Simulation summary

Formula  Symmetry  Case  expt.  Functional  Result
CsLiI2  P4/nmm  -1.5% uniaxial strain along [001]  -  evGW0@r²SCAN  calculated direct band gap 6.431 eV
LuAgF4  P4/mmm  -  -  PBE0-1/3  calculated direct band gap 6.359 eV; median of the energy distribution of optical transitions 16.06 eV
BaNiO3  P63mc  +2.25% biaxial strain in the (0001) plane  -  DSH  calculated direct band gap 4.077 eV
InAl2N3  P3m1  -  -  HSE06  calculated direct band gap 2.220 eV
Al3P2Sb  I-4m2  under uniaxial strain of +2% in the [001] direction, other dimensions fixed  -  HSE06  calculated direct band gap 1.874 eV
GeS2  P41212  -  -  HSE06  calculated direct band gap 3.364 eV
K3NbO2S2  Fmm2  -  -  HISS  calculated direct band gap 4.960 eV; harmonic mean of the directional hole effective masses 1.993 m0
Cs3Bi2Br9  P-3m1  under biaxial strain of +3% in the (0001) plane  unstrained Cs3Bi2Br9 (layered vacancy-ordered triple perovskite, P-3m1): optical gap = 2.58 eV (powder, 300 K, diffuse reflectance)  HSE06  calculated direct band gap 3.299 eV; strain energy per atom 3.205 meV atom⁻¹; half-trace of the in-plane stress tensor (compression negative) 0.381 GPa
Na2Se5  C2/m  +2.25% shear strain between [001] and [010]  -  GW (G0W0@HSE06)  calculated direct band gap 1.946 eV; median of the energy distribution of optical transitions 3.817 eV
InGaZnO4  R3m  under biaxial strain of +1% in the (10-10) plane, other dimensions fixed  unstrained InGaZnO4 (R-3m): band gap = 3.5 eV (single crystal)  HSE06  calculated direct band gap 2.835 eV
Sr3SSe2  P-3m1  P = 2 GPa  -  PBEsol+D3(BJ)  calculated direct band gap 2.471 eV
SnCd4S3Se2  R3m  -  -  TASK  calculated direct band gap 1.843 eV